Calculated properties

ZnTaF6 (zinc tantalum fluoride) in Immm / GGA-PBEsol / atomic volume: 15.9 Å³ per atom
Zn2Mn(PO4)2 in P21/c / r2SCAN+U / atomic volume: 12.7 Å³ per atom
Ag3F (silver fluoride) in Pmm2 / r2SCAN meta-GGA / atomic volume: 16.1 Å³ per atom
Hf2MoPd intermetallic in Cmmm / r2SCAN meta-GGA / atomic volume: 18.1 Å³ per atom
Na2Au2Zn intermetallic in Immm / r2SCAN meta-GGA / atomic volume: 21.5 Å³ per atom
Ca3ZnZr2Ti2O12 in P42/n / r2SCAN meta-GGA / atomic volume: 11.7 Å³ per atom
Zr4C2BiSb in P-6m2 / r2SCAN meta-GGA / atomic volume: 18.4 Å³ per atom
V4Pd intermetallic in Fmmm, under 12 GPa / GGA-PBEsol / atomic volume: 12.6 Å³ per atom
Cs2CaBr2I2 in I4/mmm / GGA-PBEsol / atomic volume: 42.9 Å³ per atom
Y2Ir2In intermetallic in C2/c / r2SCAN meta-GGA / atomic volume: 21.7 Å³ per atom
rhenium(III) iodide in C2/m / r2SCAN+rVV10 / atomic volume: 37.3 Å³ per atom; vs experimental value: ReI3 (P21/m): volume 35.92 Å³/atom (diffraction)
Na3TmI6 (sodium thulium iodide) in C2 / r2SCAN+rVV10 / atomic volume: 37.0 Å³ per atom
boron subarsenide (B6As) / r2SCAN meta-GGA / atomic volume: 9.2 Å³ per atom
ZnGaBi in F-43m / SevenNet-0 (machine-learned potential) / atomic volume: 25.5 Å³ per atom
TiSi2O5 in P1 / r2SCAN+U / atomic volume: 13.4 Å³ per atom
YSb3S6 in P21/m / r2SCAN+rVV10 / atomic volume: 23.6 Å³ per atom
AgI3O8 in Pnc2 / r2SCAN meta-GGA / atomic volume: 16.4 Å³ per atom; vs experimental value: volume 16.11 Å³/atom (293 K, diffraction)
HfTiO4 in I41/a / r2SCAN meta-GGA / atomic volume: 10.6 Å³ per atom
Sc2CH2 in P-3m1 / HSE06+D3(BJ) / atomic volume: 10.3 Å³ per atom
Sr6HfO8 (strontium hafnium oxide) in Fm-3m / HSE06 hybrid DFT / atomic volume: 17.3 Å³ per atom
ScIrO4 (scandium iridium oxide) in P2/c / r2SCAN meta-GGA / atomic volume: 11.3 Å³ per atom
Mg2ScSn intermetallic in P4/mmm, under 2 GPa / DFT-LDA / atomic volume: 20.1 Å³ per atom
Cu6InSn intermetallic in P-3m1, periodic 2/2 multilayer / GGA-PBEsol / atomic volume: 13.8 Å³ per atom
ordered Ca2SnTe0.5Se2.5 in C2/m / HSE06 hybrid DFT / atomic volume: 27.9 Å³ per atom